Calculated properties

chernovite (AsO4Y) / PET-OMAD-S (machine-learned potential) / elastic stiffness constant C44 60.73 GPa / Poisson's ratio (Voigt–Reuss–Hill average) 0.313 / longitudinal acoustic velocity (polycrystalline average) 6.604 km s⁻¹ / S-wave velocity of the polycrystalline material 3.444 km s⁻¹ / Debye temperature from elastic constants 485.5 K
Al3AsP2 in P3m1 / PET-OMAD-S (machine-learned potential) / elastic stiffness constant C44 35.00 GPa / Poisson's ratio (Voigt–Reuss–Hill average) 0.280 / estimated Vickers hardness (empirical correlation) 6.054 GPa / longitudinal acoustic velocity (polycrystalline average) 6.803 km s⁻¹ / S-wave velocity of the polycrystalline material 3.759 km s⁻¹ / Debye temperature from elastic constants 450.2 K
zinc-blende ZnSe in F-43m / LDA / elastic stiffness constant C44 42.73 GPa / Poisson's ratio (Voigt–Reuss–Hill average) 0.311 / longitudinal acoustic velocity (polycrystalline average) 4.515 km s⁻¹ / S-wave velocity of the polycrystalline material 2.362 km s⁻¹ / Debye temperature from elastic constants 282.4 K; vs experiment: C44 = 39.84 GPa (zinc blende), Poisson's ratio = 0.28 (sphalerite, CVD material), longitudinal speed of sound = 4.37 km/s, transverse speed of sound = 2.46 km/s, Debye temperature = 289 K (calorimetric, low-temperature heat capacity)
NiAs-type CuSn / PET-MAD-S 1.6 (machine-learned potential) / elastic stiffness constant C44 8.83 GPa / Poisson's ratio (Voigt–Reuss–Hill average) 0.460 / longitudinal acoustic velocity (polycrystalline average) 3.237 km s⁻¹ / S-wave velocity of the polycrystalline material 0.886 km s⁻¹ / Debye temperature from elastic constants 113.3 K
w-BN in P63mc, under 16 GPa pressure / PET-OMAD-S (machine-learned potential) / elastic stiffness constant C44 321.5 GPa / Poisson's ratio (Voigt–Reuss–Hill average) 0.164 / longitudinal acoustic velocity (polycrystalline average) 16.01 km s⁻¹ / S-wave velocity of the polycrystalline material 10.15 km s⁻¹ / Debye temperature from elastic constants 1866 K; vs experiment: BN (F-43m): Poisson's ratio = 0.12 (single crystal, dense-aggregate value from single-crystal elastic constants); BN (w-BN (wurtzite), P63mc) at ambient pressure: Debye temperature = 1460 K; BN (wurtzite, P63mc) at ambient pressure: longitudinal speed of sound = 16000 m/s, or 16 km/s (orientational average, inelastic X-ray scattering), transverse speed of sound = 11450 m/s, or 11.45 km/s (orientational average, inelastic X-ray scattering)
CMoW in I-4m2 / PET-MAD-S 1.6 (machine-learned potential) / elastic stiffness constant C44 108.6 GPa / Poisson's ratio (Voigt–Reuss–Hill average) 0.295 / longitudinal acoustic velocity (polycrystalline average) 6.112 km s⁻¹ / S-wave velocity of the polycrystalline material 3.295 km s⁻¹ / Debye temperature from elastic constants 472.8 K
LiNbO3-type LiO3Os in R3c / PET-OMAD-S (machine-learned potential) / elastic stiffness constant C44 99.69 GPa / Poisson's ratio (Voigt–Reuss–Hill average) 0.287 / longitudinal acoustic velocity (polycrystalline average) 5.560 km s⁻¹ / S-wave velocity of the polycrystalline material 3.039 km s⁻¹ / Debye temperature from elastic constants 473.9 K
ZnAl2Te4 in I-4 / PBEsol / elastic stiffness constant C44 28.73 GPa / Poisson's ratio (Voigt–Reuss–Hill average) 0.247 / longitudinal acoustic velocity (polycrystalline average) 3.536 km s⁻¹ / S-wave velocity of the polycrystalline material 2.048 km s⁻¹ / Debye temperature from elastic constants 217.9 K
AgCuGa in P3m1 / PET-OMat-S (machine-learned potential) / elastic stiffness constant C44 21.09 GPa / Poisson's ratio (Voigt–Reuss–Hill average) 0.395 / longitudinal acoustic velocity (polycrystalline average) 3.718 km s⁻¹ / S-wave velocity of the polycrystalline material 1.550 km s⁻¹ / Debye temperature from elastic constants 209.1 K
Na2Te in Fm-3m, at 2 GPa / PBEsol / elastic stiffness constant C44 12.90 GPa / Poisson's ratio (Voigt–Reuss–Hill average) 0.317 / longitudinal acoustic velocity (polycrystalline average) 3.669 km s⁻¹ / S-wave velocity of the polycrystalline material 1.899 km s⁻¹ / Debye temperature from elastic constants 205.3 K
ordered Ge0.125Si0.875 in P-4m2 / PET-OMAD-S (machine-learned potential) / elastic stiffness constant C44 61.19 GPa / Poisson's ratio (Voigt–Reuss–Hill average) 0.257 / estimated Vickers hardness (empirical correlation) 7.447 GPa / longitudinal acoustic velocity (polycrystalline average) 7.406 km s⁻¹ / S-wave velocity of the polycrystalline material 4.235 km s⁻¹ / Debye temperature from elastic constants 513.4 K
BrCl2Cs3INa in P4/mmm / PET-OMat-S (machine-learned potential) / elastic stiffness constant C44 3.96 GPa
GeNiTi half-Heusler / LDA / elastic stiffness constant C44 105.4 GPa / Poisson's ratio (Voigt–Reuss–Hill average) 0.267 / longitudinal acoustic velocity (polycrystalline average) 6.576 km s⁻¹ / S-wave velocity of the polycrystalline material 3.706 km s⁻¹ / Debye temperature from elastic constants 507.4 K
GaInAs2 in P-4m2 / PBEsol / elastic stiffness constant C44 40.73 GPa / Poisson's ratio (Voigt–Reuss–Hill average) 0.278 / estimated Vickers hardness (empirical correlation) 4.774 GPa / longitudinal acoustic velocity (polycrystalline average) 4.343 km s⁻¹ / S-wave velocity of the polycrystalline material 2.407 km s⁻¹ / Debye temperature from elastic constants 271.4 K
rock-salt LaP in Fm-3m, under 8 GPa pressure / PBEsol / elastic stiffness constant C44 28.63 GPa / Poisson's ratio (Voigt–Reuss–Hill average) 0.296 / longitudinal acoustic velocity (polycrystalline average) 5.513 km s⁻¹ / S-wave velocity of the polycrystalline material 2.968 km s⁻¹ / Debye temperature from elastic constants 339.8 K
ScInN2 in I-42d / PET-OMat-S (machine-learned potential) / elastic stiffness constant C44 65.27 GPa / Poisson's ratio (Voigt–Reuss–Hill average) 0.339 / longitudinal acoustic velocity (polycrystalline average) 6.056 km s⁻¹ / S-wave velocity of the polycrystalline material 2.992 km s⁻¹ / Debye temperature from elastic constants 402.2 K
L12 Au3Li / PBEsol / elastic stiffness constant C44 46.76 GPa / Poisson's ratio (Voigt–Reuss–Hill average) 0.375 / longitudinal acoustic velocity (polycrystalline average) 3.360 km s⁻¹ / S-wave velocity of the polycrystalline material 1.502 km s⁻¹ / Debye temperature from elastic constants 201.1 K
ordered Si0.5Ge0.5 in P-3m1, biaxial ε_∥ = +2%, (0001) plane / PBEsol / elastic stiffness constant C44 41.77 GPa / energy relative to the unstrained structure 9.832 meV/atom / average in-plane stress (σ_xx + σ_yy)/2 (tensile > 0) 3.670 GPa / Poisson's ratio (Voigt–Reuss–Hill average) 0.206 / longitudinal acoustic velocity (polycrystalline average) 6.005 km s⁻¹ / S-wave velocity of the polycrystalline material 3.652 km s⁻¹
AsIn4P2Sb in P-4m2, 1/1 superlattice / PBEsol / elastic stiffness constant C44 33.99 GPa / Poisson's ratio (Voigt–Reuss–Hill average) 0.300 / estimated Vickers hardness (empirical correlation) 3.925 GPa / longitudinal acoustic velocity (polycrystalline average) 4.153 km s⁻¹ / S-wave velocity of the polycrystalline material 2.221 km s⁻¹ / Debye temperature from elastic constants 242.4 K
AgMo3 in Pm-3m / PBEsol / elastic stiffness constant C44 163.6 GPa / Poisson's ratio (Voigt–Reuss–Hill average) 0.324 / longitudinal acoustic velocity (polycrystalline average) 5.923 km s⁻¹ / S-wave velocity of the polycrystalline material 3.020 km s⁻¹ / Debye temperature from elastic constants 405.0 K
Pb2SnS3 in P-3m1 / PET-OMAD-S (machine-learned potential) / elastic stiffness constant C44 46.39 GPa / Poisson's ratio (Voigt–Reuss–Hill average) 0.293 / longitudinal acoustic velocity (polycrystalline average) 3.527 km s⁻¹ / S-wave velocity of the polycrystalline material 1.908 km s⁻¹ / Debye temperature from elastic constants 216.8 K
BInSb2 in P-4m2 / LDA / elastic stiffness constant C44 40.19 GPa / Poisson's ratio (Voigt–Reuss–Hill average) 0.306 / estimated Vickers hardness (empirical correlation) 4.564 GPa / longitudinal acoustic velocity (polycrystalline average) 4.154 km s⁻¹ / S-wave velocity of the polycrystalline material 2.194 km s⁻¹ / Debye temperature from elastic constants 251.7 K
ordered Sn0.125Si0.875 in P3m1 / PET-OMAD-S (machine-learned potential) / elastic stiffness constant C44 31.60 GPa / Poisson's ratio (Voigt–Reuss–Hill average) 0.284 / estimated Vickers hardness (empirical correlation) 6.055 GPa / longitudinal acoustic velocity (polycrystalline average) 6.618 km s⁻¹ / S-wave velocity of the polycrystalline material 3.636 km s⁻¹ / Debye temperature from elastic constants 433.4 K
InAlN2 in R3m / PET-OMAD-S (machine-learned potential) / elastic stiffness constant C44 59.81 GPa / Poisson's ratio (Voigt–Reuss–Hill average) 0.301 / estimated Vickers hardness (empirical correlation) 11.01 GPa / longitudinal acoustic velocity (polycrystalline average) 6.842 km s⁻¹ / S-wave velocity of the polycrystalline material 3.653 km s⁻¹ / Debye temperature from elastic constants 517.9 K
zinc-blende SZn, under 7.5 GPa pressure / PBEsol / elastic stiffness constant C44 47.59 GPa / Poisson's ratio (Voigt–Reuss–Hill average) 0.367 / longitudinal acoustic velocity (polycrystalline average) 5.833 km s⁻¹ / S-wave velocity of the polycrystalline material 2.676 km s⁻¹ / Debye temperature from elastic constants 344.4 K; vs experiment: SZn (F-43m) at ambient pressure: Poisson's ratio = 0.28 (multispectral grade), Debye temperature = 339 K (calorimetric, low-temperature heat capacity); SZn (sphalerite, F-43m) at ambient pressure: longitudinal speed of sound = 5.38 km/s, transverse speed of sound = 2.56 km/s (mean value for mineral); SZn (zinc blende, F-43m) at ambient pressure: C44 = 44.83 GPa
ordered Mg0.5Zn0.5Se in P3m1 / SevenNet-l3i5 (machine-learned potential) / elastic stiffness constant C44 14.46 GPa / Poisson's ratio (Voigt–Reuss–Hill average) 0.342 / longitudinal acoustic velocity (polycrystalline average) 4.194 km s⁻¹ / S-wave velocity of the polycrystalline material 2.055 km s⁻¹ / Debye temperature from elastic constants 233.6 K
CuInSSe in R3m / PET-MAD-S 1.6 (machine-learned potential) / elastic stiffness constant C44 10.69 GPa / Poisson's ratio (Voigt–Reuss–Hill average) 0.342 / longitudinal acoustic velocity (polycrystalline average) 3.945 km s⁻¹ / S-wave velocity of the polycrystalline material 1.933 km s⁻¹ / Debye temperature from elastic constants 228.4 K
HfNNb in P3m1 / MACE-MPA-0 (machine-learned potential) / elastic stiffness constant C44 51.08 GPa / Poisson's ratio (Voigt–Reuss–Hill average) 0.325 / longitudinal acoustic velocity (polycrystalline average) 5.383 km s⁻¹ / S-wave velocity of the polycrystalline material 2.739 km s⁻¹ / Debye temperature from elastic constants 375.1 K
AlBP2 in R3m / PET-OMAD-S (machine-learned potential) / elastic stiffness constant C44 59.64 GPa / Poisson's ratio (Voigt–Reuss–Hill average) 0.247 / estimated Vickers hardness (empirical correlation) 9.564 GPa / longitudinal acoustic velocity (polycrystalline average) 8.479 km s⁻¹ / S-wave velocity of the polycrystalline material 4.913 km s⁻¹ / Debye temperature from elastic constants 647.2 K
AlRuTi2 in P4/mmm / SevenNet-l3i5 (machine-learned potential) / elastic stiffness constant C44 27.72 GPa / Poisson's ratio (Voigt–Reuss–Hill average) 0.422 / longitudinal acoustic velocity (polycrystalline average) 5.592 km s⁻¹ / S-wave velocity of the polycrystalline material 2.050 km s⁻¹ / Debye temperature from elastic constants 279.5 K
AuBaSb in P63/mmc / PET-OMAD-S (machine-learned potential) / elastic stiffness constant C44 23.43 GPa / Poisson's ratio (Voigt–Reuss–Hill average) 0.263 / longitudinal acoustic velocity (polycrystalline average) 3.189 km s⁻¹ / S-wave velocity of the polycrystalline material 1.808 km s⁻¹ / Debye temperature from elastic constants 192.4 K
Heusler Ag2LiSn / PBEsol / elastic stiffness constant C44 47.25 GPa / Poisson's ratio (Voigt–Reuss–Hill average) 0.371